First-principles data

trigonal SrRu2O6 in No. 162, [1-100], [0001] shear strain component = +2.25%; vdW-DF3-opt2; lowest zone-centre optic mode frequency (negative when imaginary): 99.36 1/cm
ErVO4 in I41/amd; PBE+U; rigidity modulus μ of the isotropic aggregate: 52.0 GPa; isotropic Young's modulus: 138 GPa; ν (polycrystalline): 0.327; elastic constant C11: 238 GPa; elastic constant C12: 48.7 GPa; elastic constant C13: 85.5 GPa [measured: C11 = 256.6 GPa (Brillouin scattering), C12 = 53 GPa (Brillouin scattering), C13 = 79 GPa (Brillouin scattering)]
C15 NbCr2; r2SCAN; shortest Cr–Cr bond length: 2.44 Å; Nb–Cr nearest-neighbor distance: 2.87 Å
monoclinic CaZrP2O8 in No. 12; rMS-RPBEl; CBM effective mass: 1.81 m_e